Computed values

At the HSE06 + SOC level, holes in Zn2Si2AsP3 (space group C2) shows a peak τ-scaled power factor σS²/τ at room temperature under the constraint abs(S) ≥ 100 μV K⁻¹ of 12 ×10¹⁰ W/(m K² s).
At the r2SCAN+rVV10 level, AuRbCl₂ (space group No. 166) shows a hole effective mass mh* in the (001) plane of 11 mₑ and a c-axis hole mass mh,c of 1.8 mₑ.
At the r2SCAN meta-GGA level, CuAu2O4 (space group Cmmm) shows a magnetic moment per atom of 0.00 μB per atom.
At the r2SCAN+DMFT at 600 K with a fixed double counting level, NbPS (space group Immm) shows a DMFT magnetic-ion character of the band-edge states (lesser of the two edge values, 0 if there is no gap or a broad band defines it) of 0.00 %.
According to rVV10, copper aluminium disulphide (space group No. 6) (external pressure of 0.5 GPa) (remark: without LO-TO splitting) has a top zone-centre optical mode of 406 cm⁻¹. Experimentally, CuAlS2 (I-42d) at ambient pressure has a highest zone-centre phonon of 446 cm⁻¹ (single crystal, 300 K, Raman scattering).
At the r2SCAN meta-GGA level, Ni₈W (space group No. 139) shows a calculated density of 11.01 g/cm3, an energy relative to competing phases of 19 meV atom⁻¹, a cohesive energy (E_coh) of 5.04 eV atom⁻¹ and a D(EF) of 1.01 per eV per atom.
At the r2SCAN meta-GGA level, Cu2FeGeS4 (space group I-4) shows an energy separation to the next valence band of the same spin of 0.06 eV.
At the r2SCAN meta-GGA level, the (101̄0) face of Os₃Sc₃Ge₂Si (space group No. 189) shows a vacuum work function of 4.08 eV.
According to r2SCAN+rVV10, RbKIn2Cl8 (space group I-4) has a distance to the convex hull of 29 meV atom⁻¹, a cohesive energy (E_coh) of 3.21 eV atom⁻¹ and a calculated density of 2.93 g/cm3.
At the r2SCAN meta-GGA level, the (001) face of GaZnMn₆Nb₆Si₄ (space group No. 25) shows a surface formation energy of 2.34 J/m2.
At the r2SCAN meta-GGA level, TiCu₂Na₂Se₄ (space group No. 12) shows a Vzz(Na) of -0.33 ×10²¹ V/m², an EFG asymmetry parameter η at the Na site of 0.67, an absolute value of the nuclear quadrupole coupling constant of sodium of 0.820 MHz, a highest Na NQR frequency of 0.440 MHz, a Vzz(Cu) of 0.85 ×10²¹ V/m² and an EFG asymmetry parameter η at the Cu site of 0.19.
At the HSE06 hybrid DFT level, the point defect N_O in cubic scandium sesquioxide shows a metastable (0/1+) level relative to the valence band maximum of 1.87 eV and a metastable (0/1+) level's depth below the conduction band minimum of 3.83 eV.